Compound; Space group; Case; measured; Functional; Result
PdPtI₈; Cmmm; -; -; HSE06; computed band-gap energy 0.0 eV
Li₆BeO₄; P6₃mc; temperature: 300, bands: hse06, carriers: holes, doping: 19; -; AMSET (r2SCAN's bands fitted to HSE06's, with spin-orbit coupling); "μh (AMSET, 300 K) 8 cm2/V·s; AMSET hole mobility along the second-best axis at 300 K 6 cm2/V·s; ratio of POP to total scattering rate for holes in the pristine crystal at T = 300 K 76 %; polar optical phonon scattering rate of holes in the pure crystal at 300 K 46.1 per ps; hole mobility at p = 10¹⁹ cm⁻³ and 300 K (AMSET) 5 cm2/V·s; AMSET electrical conductivity at 300 K for a hole concentration of 10¹⁹ cm⁻³ 8 S/cm"
Pd₃P₂S₈; P-3m1; -; volume = 22.54 Å³/atom (diffraction); r2SCAN+rVV10; V/N 23 Å³ per atom
Sr2PdGa3; P-6m2; -; -; PBEsol; ΔEf -0.6 eV/atom
Li₂IrIn; F-43m; -; -; PBE; ΔEf -0.3 eV/atom
Li3ReO5; P-1; -; -; r2SCAN; "crystallographic density Dx 5.39 g/cm3; signed distance to the hull of all other phases (positive above) 55 meV atom⁻¹; atomisation energy per atom 4.98 eV/atom"
(11-20) AgGaO₂ surface; P3m1; 6.3 Å film; -; PBE; E_vac − E_VBM 6.1 eV
Hf₃ZrN₄; Pm-3m; -; -; PBEsol; ΔEf -1.9 eV/atom